BaMgSn₃ in #107, Mössbauer signal from 119Sn nuclei by r2SCAN -> average isomer shift relative to CaSnO₃ or SnO₂ 2.31 mm/s
ordered In₀.₆Al₀.₂Ga₀.₂P in #20 by r2SCAN -> atomic volume 23 Å³ per atom
CIPSe in #163, electron carriers by r²SCAN + spin-orbit coupling (remark: The undoped crystal's own electrons and holes change the coefficient by 10 μV/K or more up to 10¹⁸ per cm³ at 600 K and up to 10¹⁹ at 900 K, and the second set's often at heavier doping and lower temperature too. Those values hang on the gap, and on giving electrons and holes the same relaxation time. r2SCAN usually makes a gap too narrow) -> maximum PF/τ at 300 K with a Seebeck coefficient of at least 100 μV/K in magnitude 1.9 ×10¹⁰ W/(m K² s), maximum PF/τ at 600 K with a Seebeck coefficient of at least 100 μV/K in magnitude 12 ×10¹⁰ W/(m K² s)
HfRh₅Zn₂ in #139 by r2SCAN -> magnitude of the Zn quadrupole coupling constant 1.98 MHz, highest pure quadrupole resonance frequency of zinc 0.593 MHz
Pd₈CuGe₂ in #71 by r2SCAN -> atomic volume 15 Å³ per atom
K₈At₅Br₃ in #166, V_K center, 18h position, fractional coordinates 0.16, 0.84, 0.59 by r²SCAN+rVV10 with HSE06 band edges -> full width at half maximum of the emission band at 300 K for electron capture at charge 0 0.57 eV
cubic MgAl₂O₄ (111) with a hexagonal MoSe₂ (0001) overlayer by r²SCAN+rVV10 with HSE06 band edges -> band offset VBM(MoSe₂) − VBM(MgAl₂O₄) 0.51 eV, band offset CBM(MoSe₂) − CBM(MgAl₂O₄) -5.35 eV
N in P-1, +0.75% uniaxial strain along [010] by r²SCAN+D3(BJ) (remark: doubtful) -> mh* (harmonic average over directions) 5.195 m_0
MgZn₅S₅Se in #156, V_Zn⁰ center (site 5 of 5), 36-atom supercell, referenced to the pure elements by MACE-MPA-0 (machine-learned potential) -> E_f 3.8 eV
ScHf₂P₂ in #127 by r2SCAN -> Fermi-level density of states g(EF) in the presence of SOC 0.41 per eV per atom, spin-orbit-corrected cohesive energy E_coh 5.79 eV per atom
CaMg₂Bi₂ in #164, at a pressure of 1 GPa by WC -> atomic volume 29 Å³ per atom [observed: CaMg2Bi2 (P-3m1) at ambient pressure: volume 29.76 Å³/atom (diffraction)]
cubic LaCd (110)/cubic CoAl (110) by r²SCAN+rVV10 -> interface separation energy 2.85 J m⁻², minimum interfacial distance 2.45 Å, interfacial contact potential -1.69 eV